Computed values

| compound | symmetry | system | experimental value | functional | remark | result |
|---|---|---|---|---|---|---|
| m-hafnium(IV) oxide | - | pair made of Ba substituting for Hf and Zr substituting for Hf | - | HSE | the host may rearrange around Ba_Hf–Zr_Hf(0); the host may rearrange around Ba_Hf(0) | pair binding energy for Ba_Hf[0] + Zr_Hf[0] -> (Ba_Hf–Zr_Hf)[0] (energy released on pairing) 0.04 eV |
| Cs3Cu3P2 | R-3m, no. 166 | - | - | r²SCAN | - | crystal density 4.68 g/cm3; signed distance to the hull of all other phases (positive above) -37 meV per atom; cohesive energy 2.95 eV per atom |
| c-boron nitride | - | +0.75% [110]/[001] shear strain | - | GGA-PBEsol | - | lowest optical phonon frequency at Γ (imaginary shown as negative) 1037 1/cm |
| chalcopyrite copper indium selenide | I-42d, no. 122 | - | a = 5.785, c = 11.56 Å (chalcopyrite, 298 K), density 5.78 g/cm³ (tetragonal) | r²SCAN | - | unit-cell parameter a 5.803 Å; unit cell dimension c 11.67 Å; crystal density 5.683 g/cm3; nearest-neighbor distance averaged over all atoms 2.472 Å; mean separation ⟨d⟩ between selenium and its 4 closest neighbors 2.521 Å |
| RbAgCoBr4 | P21/m | - | - | r2SCAN+U+rVV10 | - | net magnetization 0.00 μ_B/atom |
| LuAlTa2O8 | P2, no. 3 | - | - | SCAN | - | conduction-band effective mass 2.41 m_0 |
| ZnBeAlPN4 | I-4, no. 82 | - | - | r²SCAN | - | atomic volume 9.3 Å³/atom |
| Na8TiAs4 | Fd-3m | - | - | r²SCAN | - | energy above the ground-state hull 0.0 meV per atom; cohesive energy 2.59 eV per atom; crystal density 2.73 g/cm3 |
| NaRhO(AsO4) | C2/c, no. 15 | - | - | r²SCAN | - | ΔHf -1.35 eV per atom |
| Cd2SeS | P3m1, no. 156 | N substituting for S | - | r2SCAN+rVV10 with HSE06 band edges | - | acceptor level (0/1−) above Ev 0.30 eV; acceptor level (0/1−) below Ec 1.43 eV |
| Y3Zn2Al4 | C2/m | - | - | r²SCAN | - | elastic constant C11 171 GPa; elastic constant C12 39.9 GPa; elastic constant C13 19.3 GPa; elastic constant C22 178 GPa; elastic constant C23 40.8 GPa; elastic constant C33 165 GPa |
| RaC2O4·H2O | C2/m, no. 12 | - | - | r²SCAN | - | average QTAIM charge of Ra 1.74 e; average QTAIM charge of H 0.63 e; average QTAIM charge of C 1.73 e; average QTAIM charge of O -1.29 e |
| low-temperature argyrodite Li6PS5I | - | - | - | r²SCAN | without LO-TO splitting | highest Γ-point phonon frequency 578 1/cm |
| 4H-carborundum | - | - | electronic permittivity 6.78 (4H, along c) | r²SCAN | - | ε_inf 6.62; lowest optical phonon frequency ω_opt(Γ) 200 1/cm; ω_max(Γ) with LO–TO splitting 978 1/cm; average polar-mode frequency ⟨ω⟩ 795 1/cm |
| stillwellite-type lead borophosphate | - | (10-10) biaxial strain, ε∥ = +2.4%, ε⊥ = 0 | - | r²SCAN | - | energy at which optical absorption first reaches 10 per micrometre 5.346 eV; R at 589 nm 9.231 %; refractive index at 589 nm 1.873; optical extinction coefficient at a wavelength of 589 nm 0.000; refractive index at 193 nm 2.528; optical extinction coefficient at a wavelength of 193 nm 0.534 |
| CaZnGe | P-6m2, no. 187 | holes | - | r2SCAN + SOC | The undoped crystal's own electrons and holes change the coefficient by 10 μV/K or more up to 10²¹ per cm³ at 300 K, up to 10²¹ at 600 K and up to 10²¹ at 900 K, and the second set's often at heavier doping and lower temperature too. Those values, of which some even have their sign reversed, hang on the overlap, and on giving electrons and holes the same relaxation time. r2SCAN can close a real gap. HSE06 gives these bands no gap | peak thermoelectric power factor per relaxation time at 900 K 4.0 ×10¹⁰ W/(m K² s) |
| NbMn3 | R-3m | - | - | r²SCAN | - | Nb 4d PDOS at EF (states/eV/Nb atom) 0.86; Mn 3d PDOS at EF (states/eV/Mn atom) 0.57 |
| SrCa2SbN | P4/mmm, no. 123 | - | - | r²SCAN | - | heat capacity per unit mass at constant volume and 298 K 0.379 J/(g K) |
| Cd(C2H6OS)2(SCN)2 | P-1, no. 2 | - | volume 12.65 Å³/atom (293 K, diffraction) | r2SCAN+rVV10 | - | atomic volume 11.9 Å³/atom |
| MgCdTe2 | P3m1, no. 156 | - | - | r2SCAN+rVV10 | - | DOS effective mass md* of the conduction band 1.1 m_0; effective density of states in the conduction band at 300 K 3.1e+19 cm^-3; energy separation to the next conduction band 1.60 eV; hole mass 1.3 m_0; mh* (DOS) 3.6 m_0; hole effective density of states (Nv) at 300 K 1.7e+20 cm^-3 |
| La4Si2O7S3 | I41/amd, no. 141 | - | - | r²SCAN | - | 5d orbital population per La atom (occupied states) 1.4; centre of gravity of the occupied La 5d states with respect to the top of the valence band -3.33 eV; 4f orbital population per La atom (occupied states) 0.2; centre of gravity of the occupied La 4f states with respect to the top of the valence band -2.26 eV; 3p orbital population per Si atom (occupied states) 0.9; centre of gravity of the occupied Si 3p states with respect to the top of the valence band -5.68 eV |
| K3IrO4 | I4/mmm, no. 139 | - | - | r²SCAN | - | average QTAIM charge of K 0.85 e; average QTAIM charge of Ir 1.62 e; average QTAIM charge of O -1.04 e |
| AgSn2TeS3 | R-3m, no. 166 | - | - | HSE06 + SOC | - | intrinsic carrier density at 300 K 2.1e+15 cm^-3; intrinsic carrier density at 600 K 1e+18 cm^-3; intrinsic carrier density at 900 K 1e+19 cm^-3 |
| Ag3Pd2Sn | C2 | at 7.5 GPa | - | PET-OMAD-S (machine-learned potential) | - | atomic volume 15.7 Å³/atom |